DFT results

[r2SCAN] LaNiIrGa₂ [P4/nmm]: elastic constant (C11) = 195 GPa, elastic constant (C12) = 79.1 GPa, elastic constant (C13) = 94.0 GPa, elastic constant (C33) = 172 GPa, elastic constant (C44) = 46.6 GPa, elastic constant (C66) = 39.8 GPa
[r2SCAN] Ti₄InSn [C2/m]: permittivity at 633 nm (ε1) = 4.3, permittivity at 633 nm (ε2) = 23
[r2SCAN and r2SCAN+rVV10] NaClO₂·3H₂O [P1̄]: electronic permittivity = 2.22, ionic permittivity = 1.78, refractive index = 1.49, birefringence = 0.102, reflectance below the gap = 0.039, electronic polarisability = 8.94 Å³ per formula unit
[MS2] zinc-blende ZnS [F-43m]: energy of formation = -0.81 eV/atom; vs measured: formation enthalpy -203 kJ/mol (β)
[r2SCAN] Rb₃OsO₅ [Cmcm]: volume = 19.0 Å³/atom
[r2SCAN+U] Ca2HfMoO6 [P21/c]: rms displacement at 298 K (Ca, a) = 0.082 Å, rms displacement at 298 K (Ca, b) = 0.078 Å, rms displacement at 298 K (Ca, c) = 0.088 Å, rms displacement at 298 K (Hf, a) = 0.058 Å, rms displacement at 298 K (Hf, b) = 0.054 Å, rms displacement at 298 K (Hf, c) = 0.057 Å
[r2SCAN] monazite neodymium phosphate: energy of formation = -3.26 eV/atom; vs measured: formation enthalpy -1965 kJ/mol (monazite, powder, 298.15 K, high temperature drop solution calorimetry)
[HSE06] monoclinic hafnium oxide, nearest-neighbor C_O–Liᵢ pair (remark: C_O–Li_i(+5) may not be converged): transition level above valence band (+5/+1) = 2.62 eV, transition level below conduction band (+5/+1) = 3.06 eV
[PBE0] RbHf₂Sb₃O₁₂ [R3̄c]: calculated band gap = 5.62 eV
[r2SCAN+U] cerium formate [R3m]: distance to the next valence band of its spin = 2.05 eV, distance to the valence top of the other spin = 2.12 eV
[r2SCAN shifted to the HSE06 gap] BaGe₇P₁₂ [R3̄]: refractive index at long wavelengths = 3.35, electronic permittivity = 11.3, refractive index at 589 nm = 4.07, birefringence at long wavelengths = 0.181, birefringence at 589 nm = 0.412, onset of direct absorption at 1 per μm = 1.76 eV
[r2SCAN] PaGeO₄Br [C2/m]: field gradient Vzz (Pa) = -24.1 ×10²¹ V/m², field gradient's asymmetry (Pa) = 0.31, field gradient Vzz (Ge) = 5.64 ×10²¹ V/m², field gradient's asymmetry (Ge) = 0.06, quadrupole coupling size (Ge) = 26.7 MHz, highest NQR line (Ge) = 4.45 MHz
[r2SCAN+rVV10 with HSE06 band edges] 1L-GaS contacted by scandium(101̄0) (remark: the sheet didn't stay whole; this method failed a lab check: a barrier's change between two contacts, against spectra): electron barrier = 1.994 eV, hole barrier = 1.28 eV
[r2SCAN+U] Li₂Mn(AsO₄)(CO₃) [P2₁/m]: distance to the next valence band of its spin = 0.00 eV
[r2SCAN+rVV10] nickel subsulfide (011̄2) (R32)/bismuth oxyselenide (103) (I4/mmm): shortest distance across = 1.84 Å
[PET-OMat-S (machine-learned potential)] GaAl₂PAs₂ [I4̄m2] (remark: without LO-TO splitting): top optical phonon = 406 cm-1